Calculated properties

F5Fe4O3 (space group Imm2, no. 44) by r2SCAN+U => cell volume per atom 11.2 Å3/atom
Ba2InSbSe5 (space group Cmc21, no. 36) by r2SCAN+rVV10 => cell volume per atom 29.9 Å3/atom; vs measured: volume = 29.56 Å³/atom (153 K, diffraction)
H4N4O6Si5 (space group I-4, no. 82) by r2SCAN+rVV10 => cell volume per atom 16.3 Å3/atom
lithium niobium oxide LiNbO3 (space group P4mm, no. 99) by r2SCAN => cell volume per atom 12.6 Å3/atom; vs measured: LiNbO3 (R3c): volume = 10.63 Å³/atom (293 K, diffraction)